Simulation summary

crystal & symmetry & case & method & remark & result & experiment \\
\hline
C16H16Cl2N2O3 & No. 2 & - & DFT-HSE06 & - & calculated minimum direct energy gap 3.60 eV; calculated band gap including spin-orbit coupling 3.57 eV & - \\
BaAgCrSe3 & No. 11 & - & DFT-r2SCAN & - & electric field gradient (EFG) V_zz at silver nuclei 2.04 ×10²¹ V/m²; quadrupole asymmetry parameter for silver 0.68; electric field gradient (EFG) V_zz at barium nuclei -3.25 ×10²¹ V/m²; quadrupole asymmetry parameter for barium 0.40; magnitude of the Ba quadrupole coupling constant 18.5 MHz; highest Ba NQR frequency 9.51 MHz & - \\
ScPd4Sn & C2/m & - & DFT-r2SCAN & - & Sc 3d partial density of states at the Fermi level per eV per Sc atom 0.67; Pd 4d partial density of states at the Fermi level per eV per Pd atom 0.25; Sn 5s partial density of states at the Fermi level per eV per Sn atom 0.083; Sn 5p partial density of states at the Fermi level per eV per Sn atom 0.55 & - \\
Sc3ZrC3 & I4132 & - & DFT-PBEsol & - & calculated bandgap energy 0.00 eV & - \\
mullite-type Al5O6(BO3) & - & (001)-oriented surface & DFT-r2SCAN & may be polar & surface energy 1.35 J/m2 & - \\
BaAg4Te3 & P4/mmm & (102) surface & r2SCAN+rVV10 & - & surface energy 0.36 J/m2 & - \\
Al2CO (aluminum monoxycarbide) & No. 166 & ε_biax = +3% in the (11-20) plane & DFT-HSE06 & without LO-TO splitting & top zone-centre optical mode 747 1/cm & - \\
CaMn2P2 & No. 164 & at T = 300 K & DFT-r2SCAN & - & phononic part of the thermal conductivity 10 W/m·K; lattice thermal conductivity κ_pure of isotopically pure material 10 W/m·K; κ_L at 100 nm grain size 6.0 W/m·K; thermal diffusivity α (lattice only) 5.3 mm²/s; constant-volume volumetric heat capacity ρc_v 1.94 MJ/(m³ K); heat-capacity-weighted anharmonic linewidth (% of frequency) 1.3 & - \\
BaIn2Sb2 & No. 166 & - & r2SCAN+rVV10 & - & 450 nm reflectance 49 %; 550 nm reflectance 45 %; 633 nm reflectance 44 %; 650 nm reflectance 44 % & - \\
RuPtGa2 & No. 123 & - & DFT-r2SCAN & - & single-crystal elastic constant C11 283 GPa; single-crystal elastic constant C12 199 GPa; single-crystal elastic constant C13 152 GPa; single-crystal elastic constant C33 340 GPa; single-crystal elastic constant C44 63.0 GPa; single-crystal elastic constant C66 80.0 GPa & - \\
Ni3Cu (100) surface & No. 12 & NiCu termination above 2 Ni & DFT-r2SCAN & - & WF 4.81 eV & - \\
Y5TiN6 & No. 12 & - & DFT-HSE06 & - & calculated bandgap energy 0.00 eV & - \\
Y7Co2Bi2 & Imm2 & - & DFT-r2SCAN & - & V/N 27.6 Å³ per atom & - \\
Ti3Ni4 & No. 139 & - & DFT-PBEsol & - & V/N 12.7 Å³ per atom & Ti3Ni4 (R-3): volume = 13.23 Å³/atom (diffraction) \\
AgCuZnSiTe4 & No. 82 & V_Te & DD-RSH-CAM & - & (0/-) thermodynamic transition level above the valence band edge 1.06 eV; (0/-) thermodynamic transition level below the conduction band edge 0.10 eV; (-/2-) thermodynamic transition level above the valence band edge 1.07 eV; (-/2-) thermodynamic transition level below the conduction band edge 0.09 eV & - \\
ScTi2N3 & No. 71 & - & r2SCAN with the coupling to phonons & - & r2SCAN Sommerfeld coefficient 7.39 mJ/(mol K²) & - \\
CaZn2Sb2 & No. 164 & Sb_i, at the chemical potential limit most favorable to the defect & r2SCAN+rVV10 with HSE06 band edges & further charges may be stable & ΔE_f(q = 0) with the Fermi energy at the VBM 2.79 eV; ΔE_f(q = -1) with the Fermi energy at the VBM 2.80 eV & - \\
Zr4Ag & No. 139 & neutral C_i, supercell size: 25 atoms & DFT-r2SCAN & - & density of states within about 0.4 eV of the Fermi energy 0.912 states/eV per atom & - \\
LaAgIn & No. 189 & - & DFT-r2SCAN & - & calculated bandgap energy 0.00 eV & - \\
C4H9N4Sb & P-1 & - & r2SCAN+rVV10 & - & single-crystal elastic constant C45 -2.5 GPa; single-crystal elastic constant C46 0.1 GPa; single-crystal elastic constant C56 0.2 GPa & - \\
Mo2IrB2 & Immm & - & DFT-r2SCAN & - & unscreened Drude plasma energy 4.82 eV; smallest principal value of unscreened ħω_p 4.08 eV; Q_LSP (−ε′/ε″) at 633 nm 0.06; fraction of incident sunlight absorbed by an opaque specimen 37 %; VLT (10 nm film) 16 %; width of the hyperbolic frequency range 0.00 eV & - \\
Pd (palladium) & - & - & EAM (force field) & - & V/N 14.7 Å³ per atom & volume = 14.75 Å³/atom (diffraction) \\
Ba2FeHfO6 & No. 225 & - & r2SCAN+U & - & rigidity modulus 74.1 GPa; Young's modulus 191 GPa; ν 0.29; volumetric mass density 7.47 g/cc; hydrostatic bulk modulus 153 GPa; universal anisotropy factor A_U 0.90 & - \\
YAu4Bi & No. 191 & - & DFT-r2SCAN & - & calculated band gap including spin-orbit coupling 0.00 eV & - \\